Measurements on ZnO (adamantine, P63mc) find a band gap of 3.3 eV (300 K). According to HSEsol, B1 zinc(II) oxide has a computed lowest direct band-gap energy E_dir of 3.820 eV.
Experiment gives La2O3 (C-form, Ia-3) an optical gap of 5.6 eV (film, onset of strong absorption, UV absorption edge). According to B3LYP, hexagonal La2O3 (P-3m1) has a computed lowest direct band-gap energy E_dir of 5.888 eV.
According to GW (G₀W₀@PBE), YTlSe₂ (R-3m, no. 166) has a computed lowest direct band-gap energy E_dir of 2.671 eV.
At the GW (G₀W₀@PBE) level, RbLiS (P4/nmm, no. 129) shows a computed lowest direct band-gap energy E_dir of 4.687 eV.
In the lab, AlN (F-43m) shows a smallest direct gap of 5.93 eV (film, spectroscopic ellipsometry). At the HSE06+D3(BJ) level, the (001) face of rocksalt aluminum nitride (film thickness 22.2 Å) shows a computed lowest direct band-gap energy E_dir of 4.260 eV.
At the HSE06 hybrid DFT level, CuAu-ordered GaAlAs2 (P-4m2) shows a computed lowest direct band-gap energy E_dir of 1.902 eV.
At the RPBE level, SrBr2 (Fm-3m) (on the lattice of SrCl2) shows a computed lowest direct band-gap energy E_dir of 4.961 eV.
According to HSE06@PBE, InAlPAs (R3m, no. 160) ((0001) biaxial strain, ε∥ = +2%, ε⊥ = 0) has a computed lowest direct band-gap energy E_dir of 1.333 eV.
According to DFT (PBEsol), In₂GaAlS₆ (P-6m2, no. 187) (external pressure of 1 GPa) has a computed lowest direct band-gap energy E_dir of 0.444 eV.
Measurements on unstrained SrTe (Fm-3m) find a smallest direct gap of 3.6 eV (optical spectroscopy). According to GW (G₀W₀@PBE), rock-salt SrTe (Fm-3m) (-3.6% biaxial strain in the (111) plane) has a computed lowest direct band-gap energy E_dir of 3.245 eV.
According to GW (G₀W₀@PBE), half-Heusler titanium cobalt antimonide ((001) biaxial strain, ε∥ = +2.4%, ε⊥ = 0) has a computed lowest direct band-gap energy E_dir of 1.923 eV.
When unstrained Sr2InTaO6 (P21/c) is measured, the band gap is 3.84 eV (powder, diffuse reflectance). According to HSE06@PBE, Sr₂InTaO₆ (I4/m, no. 87) (in the unit cell of Sr₂GaTaO₆) has a computed lowest direct band-gap energy E_dir of 6.684 eV.
In experiments on unstrained SiC (3C, F-43m), the smallest direct gap is 6.0 eV (298 K). According to DFT (PBE), 3C-silicon carbide (F-43m, no. 216) (applied [001]–[110] shear of +5.4%) has a computed lowest direct band-gap energy E_dir of 4.118 eV.
According to DFT-LDA, a 2D sheet of PbSiN₂ (P3m1, no. 156) (thickness 1 layer) has a computed lowest direct band-gap energy E_dir of 1.786 eV.
At the GW (G₀W₀@PBE) level, wurtzite SiGe (P6₃mc, no. 186) ((0001) plane strained biaxially by -0.8%) shows a computed lowest direct band-gap energy E_dir of 1.240 eV.
According to PBE0, Ca₂ZrHfO₆ (P4mm, no. 99) has a computed lowest direct band-gap energy E_dir of 6.260 eV.
At the PBE0@PBE level, B₂PSb (R3m, no. 160) shows a computed lowest direct band-gap energy E_dir of 2.973 eV.
At the PBE0@PBE level, KYTe₂ (R-3m, no. 166) shows a computed lowest direct band-gap energy E_dir of 3.764 eV.
At the LAK level, Cd₈Se₃Te₅ (Pm, no. 6) (ordered, space group Pm, 33% unlike pairs) shows a computed lowest direct band-gap energy E_dir of 0.926 eV.
When C (Fd-3m) is measured, the smallest direct gap is 7.12 eV (diamond, natural diamond, onset of direct absorption, optical absorption). According to PBE0, diamond (carbon) has a computed lowest direct band-gap energy E_dir of 7.766 eV.
Measurements on BP (F-43m) find a smallest direct gap of 4.25 eV (film, photo- and electroreflectance). At the DFT (PBE) level, zinc-blende BP (F-43m) shows a computed lowest direct band-gap energy E_dir of 3.418 eV.
According to SCAN, a 2D sheet of BiIn₂SbTe₆ (+2% uniaxial strain along the shortest lattice vector, other dimensions fixed) (remark: doubtful: the gap is so narrow that the bands may be crossed or inverted) has a computed lowest direct band-gap energy E_dir of 0.168 eV.
At the HSE06@PBE level, rhombohedral KNbO3 (R3m) (+0.5% uniaxial strain along [0001]) shows a computed lowest direct band-gap energy E_dir of 4.843 eV.
At the GW (G₀W₀@PBEsol) level, SrMgF4 (R-3m) shows a computed lowest direct band-gap energy E_dir of 9.936 eV.
In experiments on Ga2AlN3 (alloy, P63mc), the band gap is 4.09 eV (film, photoluminescence peak). At the DFT (PBE) level, Ga₂AlN₃ (P3m1, no. 156) ((0001) biaxial strain, ε∥ = +3%, ε⊥ = 0) shows a computed lowest direct band-gap energy E_dir of 1.739 eV.
According to DFT-LDA, the (100) face of GeSiO₄ (Pmn2₁, no. 31) (film thickness 5.5 Å) has a computed lowest direct band-gap energy E_dir of 3.030 eV.
In the lab, MgGeN2 (Pna21) shows a band gap of 4.28 eV (film, optical transmittance). At the PBEsol+SOC level, MgGeN2 (P3m1) (+0.75% biaxial strain in the (0001) plane) (remark: doubtful: the gap is so narrow that the bands may be crossed or inverted) shows a computed lowest direct band-gap energy E_dir of 0.125 eV.
At the HSE06@PBE level, the (001) face of SrTe₂ (Pa-3, no. 205) (film thickness 4.0 Å) shows a computed lowest direct band-gap energy E_dir of 2.249 eV.
At the DFT (PBE) level, YAlN₂ (P-6m2, no. 187) shows a computed lowest direct band-gap energy E_dir of 0.307 eV.
At the HSE06@PBE level, SrCaO₂ (P4/mmm, no. 123) shows a computed lowest direct band-gap energy E_dir of 5.224 eV.
Experimentally, GaP (zincblende, F-43m) at ambient pressure has a smallest direct gap of 2.8 eV (Γ15v to Γ1c). At the GW (G₀W₀@PBE) level, zinc-blende GaP (F-43m) (at 0.5 GPa) shows a computed lowest direct band-gap energy E_dir of 2.722 eV.
Experimentally, MgSe (zinc blende, F-43m) at ambient pressure has a band gap of 4.05 eV (300 K). At the DFT (PBE) level, B4 magnesium selenide (external pressure of 3 GPa) shows a computed lowest direct band-gap energy E_dir of 2.820 eV.